DFT results

At the r2SCAN+rVV10 level, BaH3BO4 (P-1, triclinic) shows a net magnetic moment of 0.00 μB per atom.
According to r2SCAN+rVV10, NaCaLa2Sb3 (Cc, monoclinic) has a formation energy of -1.21 eV per atom.
At the PBE level, Zr6GeSb2 (P-62m, hexagonal) shows a density of 7.24 g/cm³, an energy above competing phases of -27 meV/atom, a cohesive energy of 5.85 eV/atom and a states at Fermi level of 0.35 per eV per atom.
At the PBE level, KTl3O2F4 (P2_1/m, monoclinic) shows a density of 7.05 g/cm³, an energy above competing phases of 37 meV/atom and a cohesive energy of 3.36 eV/atom.
According to DD-r2SCANH, BeCO3·H2O (P1) has a calculated band gap of 10.47 eV.
According to r2SCAN+D4, SiSBr2 (P2_1/c, monoclinic) has a formation energy of -0.84 eV per atom.
According to r2SCAN, Mn3AlC (Pm-3m) has a net magnetic moment of 0.00 μB per atom. Measurements on it find a net moment of 0.72 μB/atom (extrapolated to 0 K, from the saturation magnetisation, on an induction-melted alloy).
At the PBE level, LiBa2As (P63/mmc) shows a density of 3.83 g/cm³, a cohesive energy of 2.78 eV/atom and a states at Fermi level of 0.77 per eV per atom.
According to PBE, Ce2Ir6B3 (P-6m2) has a formation energy of -0.67 eV per atom.
At the revTPSS level, CdAgSb (F-43m, cubic) (fixed MgAgSb cell) shows a calculated band gap of 0.00 eV.
At the HSE06 level, CsNaH2 (P3_121, trigonal) shows a calculated least direct gap of 4.14 eV.
At the r2SCAN level, Gd3Pd7P4 (C2/m, monoclinic) shows a density of 9.43 g/cm³, an energy above competing phases of 7 meV/atom, a cohesive energy of 4.92 eV/atom and a states at Fermi level of 0.56 per eV per atom.
At the PBE level, Ta2Nb3Si2B (Ima2, orthorhombic) shows a volume of 15.2 Å³ per atom.
At the G0W0 with the Wannier-Mott model (from r2SCAN) level, chalcopyrite AgGaS2 (I-42d) shows an energy of the lowest direct exciton by G0W0 and the Bethe-Salpeter equation of 2.34 eV.
According to PET-OMat-S (machine-learned potential), Al2PAs (R3m, rhombohedral) has a volume of 22.2 Å³ per atom.
According to r2SCAN+rVV10, NaNO2 (Imm2, orthorhombic) has a bulk modulus of 33 GPa. Experimentally, NaNO2 (Imm2) has a bulk modulus of 21.9 GPa (single crystal, X-ray diffraction in a diamond anvil cell).
According to r2SCAN, Rb2KAgO2 (Ibam, orthorhombic) has a density of 4.29 g/cm³ and a cohesive energy of 2.80 eV/atom.
According to PBE+D3, BaIrN (P4/mmm, tetragonal) has a net magnetic moment of 0.00 μB per atom.
According to r2SCAN, CuOsO3 (R-3, rhombohedral) has a density of 9.17 g/cm³ and a cohesive energy of 4.93 eV/atom.
At the AM05 level, NbMo (Pm-3m, cubic) shows a density of states within about 0.2 eV of the Fermi level of 0.569 states/eV per atom.
According to r2SCAN, at 0 K, by one route, BiAlO3 (P4mm, tetragonal) has a spontaneous polarisation of 138.3 μC/cm².
At the HSE06@PBE level, Na2LiF3 (P-3m1, trigonal) (ε_biax = +2% in the (0001) plane) shows a calculated smallest direct gap of 8.565 eV.
At the r2SCAN level, SrPb(CN2)2 (Pmc2_1, orthorhombic) shows a volume of 17.0 Å³ per atom.
According to a learned potential, Reuss's bound at 300 K, on a structure that the potential relaxed and DFT didn't, ReRhPt (Pnma, orthorhombic) has a Reuss bulk modulus at 300 K by a learned potential of 319.7 GPa.
According to r2SCAN+U, RbLiMnO3 (Cmcm, orthorhombic) has a density of 4.31 g/cm³.
According to PBEsol+D3(BJ), cubic AlP (ε_biax = +2.4% in the (001) plane) has a volume of 20.5 Å³ per atom.
At the r2SCAN level, Ca2ZrSi4O12 (P2_1/m, monoclinic) shows a density of 3.09 g/cm³, an energy above competing phases of 12 meV/atom and a cohesive energy of 6.57 eV/atom.
According to SevenNet-l3i5 (machine-learned potential), OsAl2 (I4/mmm, tetragonal) (+1% biaxial strain parallel to (110), zero out-of-plane strain) has an energy relative to the unstrained cell of 3.446 meV/atom and a mean in-plane stress, positive in tension of 3.826 GPa.
According to r2SCAN, Mn8FeGe (I4_1/amd, tetragonal) has a volume of 13.9 Å³ per atom.
According to HSE06@PBE, a (100)-oriented surface of cassiterite (SnO2) (film thickness 12.1 Å) has a calculated smallest direct gap of 2.798 eV. Experimentally, bulk SnO2 (tetragonal, P42/mnm) has a band gap of 3.6 eV.
At the PBEsol level, Heusler MnRu2Si (Fm-3m) shows a lowest optical phonon at the zone centre (negative if imaginary) of 210.2 cm⁻¹.
According to r2SCAN, Ni2AlO4 (Cmmm, orthorhombic) has a density of 5.28 g/cm³, a cohesive energy of 5.27 eV/atom and a states at Fermi level of 0.12 per eV per atom.